{"formula": "FGdS", "sg": "P4/nmm, no. 129", "xc": "HSE06", "total magnetic moment per atom [Bohr magnetons per atom]": 2.33}
{"formula": "Cu4ScZn8", "sg": "I4/mmm, no. 139", "xc": "r2SCAN", "reflection dip wavelength λ_dip [nm]": 480, "dip reflectivity R_dip [%]": 49}
{"formula": "α-MoB(001)/cubic SrS(100)", "xc": "r2SCAN+rVV10", "remark": "this method failed a lab check: work of separation", "work of separation W_sep [J/m2]": 1.15}
{"formula": "Mg2Sc5", "sg": "I4/mmm, no. 139", "xc": "r2SCAN", "V/N [Å³ per atom]": 24.4}
{"formula": "anticotunnite Cs2Se", "case": "T/K = 300", "xc": "r2SCAN+rVV10", "cutoff frequency for 50% of the phonon heat transport [cm-1]": 23, "cutoff frequency for 90% of the phonon heat transport [cm-1]": 70}
{"formula": "Cu2Sc", "sg": "I4/mmm, no. 139", "xc": "r2SCAN", "EFG tensor eigenvalue Vzz for Sc [×10²¹ V/m²]": 0.50, "asymmetry parameter η of the Sc EFG tensor": 0.00, "Sc NQCC (absolute value) [MHz]": 2.64, "position of the highest-frequency peak in the scandium NQR spectrum [MHz]": 0.567, "EFG tensor eigenvalue Vzz for Cu [×10²¹ V/m²]": -1.06, "asymmetry parameter η of the Cu EFG tensor": 0.00}
{"formula": "AsGaO4", "sg": "C2221, no. 20", "xc": "r2SCAN", "largest electro-optic tensor element rij [pm/V]": 0.37, "maximum n³r [pm/V]": 1.71, "highest n³r normalized by the relative permittivity in the field direction [pm/V]": 0.36}
{"formula": "ordered In0.5Ga0.5N", "sg": "Pmc21, no. 26", "xc": "HSE06", "computed min. direct gap [eV]": 1.63, "ρ_calc [g/cm^3]": 6.64, "E_compound − E_competing phases [meV atom⁻¹]": 70, "experiment": "In0.5Ga0.5N (alloy, wurtzite, P63mc): band gap 1.75 eV (film, 295 K, optical absorption)"}
{"formula": "Cl2CoH6N2", "sg": "C2/m, no. 12", "xc": "r2SCAN+U+rVV10", "C11 [GPa]": 46.1, "C12 [GPa]": 18.8, "C13 [GPa]": 11.8, "C22 [GPa]": 55.8, "C23 [GPa]": 19.1, "C33 [GPa]": 45.9}
{"formula": "Ag2Al8Cu3", "sg": "Cmmm, no. 65", "case": "(110) surface, 13.7-Å-thick slab", "xc": "r2SCAN+SOC", "density of states within about 0.2 eV of the Fermi energy [states/eV per atom]": 0.308}
{"formula": "ClHNa2", "sg": "P4/mmm, no. 123", "xc": "PET-OMAD-S (machine-learned potential)", "VRH shear modulus G [GPa]": 15.54, "polycrystalline Young's modulus (Hill) [GPa]": 38.36, "stiffness matrix element C11 [GPa]": 45.43, "stiffness matrix element C12 [GPa]": 17.60, "stiffness matrix element C13 [GPa]": 9.71, "stiffness matrix element C33 [GPa]": 51.19}
{"formula": "Br5CuPu", "sg": "C2/c, no. 15", "xc": "r2SCAN+U+rVV10", "EFG tensor eigenvalue Vzz for Cu [×10²¹ V/m²]": -1.84, "asymmetry parameter η of the Cu EFG tensor": 0.29, "Cu NQCC (absolute value) [MHz]": 9.81, "position of the highest-frequency peak in the copper NQR spectrum [MHz]": 4.97}
{"formula": "C4Mn16Si", "sg": "C2/m, no. 12", "xc": "r2SCAN", "heat of formation [eV atom⁻¹]": -0.06}
{"formula": "Te3V2", "sg": "C2/m, no. 12", "xc": "r2SCAN+rVV10", "hole DOS mass mdh [m₀]": 1.5, "effective density of states at the valence band edge at room temperature [cm⁻³]": 4.4e+19, "valence-band separation Ev1 − Ev2 within the VBM spin channel [eV]": 0.09}
{"formula": "BaIS", "sg": "C2/m, no. 12", "xc": "r2SCAN with spin–orbit coupling", "valence-band spin splitting Δv [meV]": 0.00, "linear-in-k valence-band spin-splitting parameter [eV Å]": 0.00, "spin splitting ΔCB [meV]": 0.00, "SOC-induced spin-splitting parameter α (conduction band) [eV Å]": 0.00}
{"formula": "Al5Y4Zr", "sg": "P4/mmm, no. 123", "xc": "r2SCAN", "volume-normalised absorption cross-section of a small spherical particle in water over 400–700 nm [μm²/μm³]": 13, "volume-normalised absorption cross-section of a small spherical particle in water over 700–1350 nm [μm²/μm³]": 3.3}
{"formula": "AlCa2OSc", "sg": "P4/mmm, no. 123", "xc": "r2SCAN", "V/N [Å³ per atom]": 20.2}
{"formula": "L10 AgAu", "xc": "r2SCAN", "Ag 4d PDOS per atom integrated over occupied states": 9.9, "occupied Ag 4d band centre relative to EF [eV]": -4.66, "Au 5d PDOS per atom integrated over occupied states": 9.8, "occupied Au 5d band centre relative to EF [eV]": -4.37}
{"formula": "MnCr2Se4", "sg": "P-1", "xc": "PBEsol+DMFT", "maximum PM-phase persistent d-shell moment [Bohr magnetons]": 4.547, "maximum instantaneous local moment of a d shell [Bohr magnetons]": 4.601}
{"formula": "GaSb0.375As0.625/In0.25Al0.75P0.9375Sb0.0625 interface, pseudomorphic on GaAs(001)", "xc": "HSE06 with spin–orbit coupling", "band offset CBM(second layer) − CBM(first layer) [eV]": -0.167, "band offset VBM(first layer) − VBM(second layer) [eV]": 1.163, "computed energy gap of the first layer [eV]": 0.859, "computed energy gap of the second layer [eV]": 1.855}
{"formula": "Y4SbTeSe2", "sg": "P2/m", "xc": "r2SCAN+rVV10", "C11 [GPa]": 124, "C12 [GPa]": 39.1, "C13 [GPa]": 57.5, "C22 [GPa]": 127, "C23 [GPa]": 58.6, "C33 [GPa]": 114}
{"formula": "CSe2", "sg": "Pbcn, no. 60", "xc": "DD-r2SCANH+SOC", "computed min. direct gap [eV]": 4.257}
{"formula": "cubic Laves phase PrPt2(100)/stannite Ag2ZnSnS4(001) interface", "xc": "r2SCAN+rVV10 with HSE06 band edges", "remark": "this method failed a lab check: a barrier's change between two metals on one substrate; 4f levels left out", "Schottky barrier Φn [eV]": 0.259, "Schottky barrier Φp [eV]": 1.07}
{"formula": "InGaZnO4", "sg": "P2/m", "case": "W on In's site next to interstitial H, an ordered alloy", "xc": "HSE06", "remark": "W_In–H_i(+4) may not be converged", "(4+/3+) transition level above the valence band [eV]": 1.74, "(4+/3+) transition level below the conduction band [eV]": 1.24}